With r2SCAN+rVV10, we obtain for Cs2RaBr4 in I-42d a Vzz(Br) of 5.64 ×10²¹ V/m², a η of the EFG at Br of 0.53, an unsigned quadrupole coupling constant (QCC) of Br of 42.1 MHz and a highest zero-field quadrupole resonance frequency of the Br nuclei of 22.0 MHz.
Calculations on C22H30O4S2Si2 in P-1 with r2SCAN+rVV10 yield an atomic volume of 9.8 Å³/atom.
With r2SCAN+rVV10, we obtain for AgBSe2 in P21 a Vzz(Ag) of 11.6 ×10²¹ V/m², a η of the EFG at Ag of 0.17, a Vzz(B) of 1.77 ×10²¹ V/m², a η of the EFG at B of 0.50, an unsigned quadrupole coupling constant (QCC) of B of 1.73 MHz and a highest zero-field quadrupole resonance frequency of the B nuclei of 0.903 MHz.
Calculations on Ca4NTe2 in I4/mmm with r2SCAN+rVV10 yield a K0 of 48 GPa.
Calculations on n-type carriers in GeSbTe3 in R-3 with HSE06 + SOC yield an absolute Seebeck coefficient S(T = 600 K) at doping level N = 1e+18 cm⁻³ of -275 uV/K, an absolute Seebeck coefficient S(T = 600 K) at doping level N = 1e+19 cm⁻³ of -164 uV/K and an absolute Seebeck coefficient S(T = 600 K) at doping level N = 1e+20 cm⁻³ of -138 uV/K.
With r2SCAN + SOC, we obtain for free holes in SrMgNiH4 in P213 a max. power factor/τ (T = 300 K) of 25 ×10¹⁰ W/(m K² s), a max. power factor/τ (T = 600 K) of 29 ×10¹⁰ W/(m K² s) and a max. power factor/τ (T = 900 K) of 29 ×10¹⁰ W/(m K² s).
Experiment gives MgSiP2 (I-42d) a volume of 20.65 Å³/atom (diffraction). With LAK, we obtain for chalcopyrite MgSiP2 in I-42d an atomic volume of 21.0 Å³/atom.
With r2SCAN+rVV10, we obtain for Sr2CuI6 in C2/m a theoretical density of 5.185 g/cm3, a mean nearest-neighbour distance of 2.987 Å, a cell parameter a of 13.83 Å, a cell length b of 4.533 Å, a unit-cell edge length c of 10.23 Å and a lattice angle β of the conventional cell of 93.20 deg.
Calculations on (ZnO)0.523(SiO2)0.341(Ga2O3)0.136 glass with r2SCAN+rVV10 (remark: a learned potential made the glass) yield a phonon heat capacity Cv(500 K) in the harmonic approximation of 0.664 kJ/(kg K) and a phonon heat capacity Cv(600 K) in the harmonic approximation of 0.692 kJ/(kg K).
With HSE06 + SOC, we obtain for free holes in spinel ZnAl2Se4 an absolute Seebeck coefficient S(T = 600 K) at doping level N = 1e+18 cm⁻³ of 731 uV/K, an absolute Seebeck coefficient S(T = 600 K) at doping level N = 1e+19 cm⁻³ of 532 uV/K, an absolute Seebeck coefficient S(T = 600 K) at doping level N = 1e+20 cm⁻³ of 334 uV/K and an absolute Seebeck coefficient S(T = 600 K) at doping level N = 1e+21 cm⁻³ of 134 uV/K.
Calculations on CaRhPd in Imma with r2SCAN meta-GGA yield a K0 of 120 GPa.
With r2SCAN+rVV10, we obtain for (HfO2)0.7(SiO2)0.3 glass (remark: a learned potential made the glass) a density (d) of 7.177 g/cm3, a modulus of elasticity in tension of 124.731 GPa, a mean cation coordination number of 5.620, a mean bond distance of 1.999 Å and a per-atom formation energy of -3.475 eV atom⁻¹.